Computed values

Compound	Space group	System	Method	Remark	Result	expt.
Ge2 Ni7 Si2	P3m1	at 6 gigapascals	DFT (r2SCAN)	-	unit cell dimension a 3.856 Å; length of lattice vector c 9.709 Å; theoretical density 8.132 g/cm³; mean nearest-neighbor separation 2.288 Å; minimum first-shell distance around Ge 2.226 Å; distance from germanium to the furthest atom in its first coordination sphere 2.585 Å	-
Cu2 Ni1 Ti1	P21/m	(001) plane strained biaxially by -1%	DFT (r2SCAN)	-	unit cell dimension a 5.049 Å; length of lattice vector b 3.731 Å; length of lattice vector c 5.601 Å; theoretical density 7.932 g/cm³; mean nearest-neighbor separation 2.449 Å; minimum first-shell distance around Ni 2.409 Å	-
isoferroplatinum (FePt3)	-	-	DFT-PBEsol	not the ground state	unit cell dimension a 3.856 Å; theoretical density 18.56 g/cm³; mean nearest-neighbor separation 2.727 Å; minimum first-shell distance around Fe 2.727 Å; distance from iron to the furthest atom in its first coordination sphere 2.727 Å	a = 3.88 Å (L1_2), density = 18.42 g/cm³ (isoferroplatinum, calculated from X-ray cell)
C34H22S4	C2/m	at 1 gigapascals	rVV10	-	unit cell dimension a 10.25 Å; length of lattice vector b 20.75 Å; length of lattice vector c 5.811 Å; theoretical density 1.520 g/cm³; mean nearest-neighbor separation 1.197 Å; minimum first-shell distance around S 1.761 Å	C34H22S4 (C2/m): a = 10.868, b = 20.973, c = 5.946 Å (single crystal, 150 K, single-crystal X-ray diffraction, on the paper's own axes)
Ca1 La5	P4/mmm	-	DFT (r2SCAN)	-	unit cell dimension a 3.746 Å; length of lattice vector c 16.30 Å	-
pyrite-type PdN2	-	Co_Pd center, site fraction 1/16	DFT (r2SCAN)	-	unit cell dimension a 4.952 Å; mean distance between the dopant and its 6 nearest neighbours 2.046 Å; volume change per atom -3.835 %	-
Fe1 Ir2 Rh1	I-4m2	at 2 gigapascals	DFT (r2SCAN)	-	unit cell dimension a 3.792 Å; length of lattice vector c 7.550 Å; theoretical density 16.62 g/cm³; mean nearest-neighbor separation 2.675 Å; minimum first-shell distance around Rh 2.675 Å; distance from rhodium to the furthest atom in its first coordination sphere 2.681 Å	-
F6 Fe1 N1 O2	Cmmm	at 6 gigapascals	r2SCAN+D3(BJ)	-	unit cell dimension a 6.053 Å; length of lattice vector b 6.490 Å; length of lattice vector c 5.210 Å; theoretical density 3.502 g/cm³; mean nearest-neighbor separation 1.551 Å; average nearest-neighbor distance at the 6-coordinate Fe site 1.740 Å	-